Computed values

α-GeTe (-2.4% biaxial strain in the (0001) plane) was studied in B3PW91, where its theoretical Eg^dir equals 1.521 eV.

Within PBE, ordered In₀.₂₅Sc₀.₂₅Al₀.₅N (space group R3̄m) is found to have a theoretical Eg^dir of 2.337 eV.

tetragonal PbTiO₃ (space group P4mm) (at 5 GPa) was studied in LDA, where its theoretical Eg^dir equals 1.605 eV.

Within GW (G₀W₀@PBE), TiPtSi (space group F4̄3m) (on the lattice of HfPtSi) is found to have a theoretical Eg^dir of 2.057 eV.

TiSi₂C₃ (space group I4̄m2) (+3% biaxial strain in the (001) plane, other dimensions held) was studied in HSEsol, where its theoretical Eg^dir equals 1.705 eV.

Within HSE06@PBE, hexagonal ZnTe (space group P6₃mc) (at 1.5 GPa) is found to have a theoretical Eg^dir of 2.384 eV. In experiments on ZnTe (P63mc), the band gap is 2.3 eV (nanostructure, micro-photoluminescence of single nanowires at room temperature).

NaSbTe₂ (space group R3̄m) (on the lattice of AgSbTe2) was studied in LDA, where its theoretical Eg^dir equals 0.696 eV. Experiment gives unstrained NaSbTe2 (alloy, Fm-3m) a band gap of 0.47 eV.

Within PBE0, ScGaAlN₃ (space group P3m1) is found to have a theoretical Eg^dir of 4.084 eV.

Within LDA, LiCl (space group Fm-3m) (on the lattice of LiBr) is found to have a theoretical Eg^dir of 5.175 eV. In experiments on unstrained LiCl (Fm-3m), the band gap is 9.5 eV (approximate, exciton absorption not clearly separated, optical absorption).

cubic BAs was studied in LDA, where its theoretical Eg^dir equals 3.292 eV. Measurements on it find a smallest direct gap of 4.12 eV (298 K, ellipsometry).

Within LDA, 3C-SiC (space group F4̄3m) (+2% biaxial strain in the (110) plane) is found to have a theoretical Eg^dir of 4.205 eV. In experiments on unstrained SiC (cubic, F-43m), the smallest direct gap is 6.0 eV (300 K).

Within GW (G₀W₀@PBE), wurtzite ZnS (space group P6₃mc) (at 7.5 GPa) is found to have a theoretical Eg^dir of 3.825 eV. Experiment gives ZnS (2H, P63mc) at ambient pressure a band gap of 3.91 eV (2 K, gap at Gamma).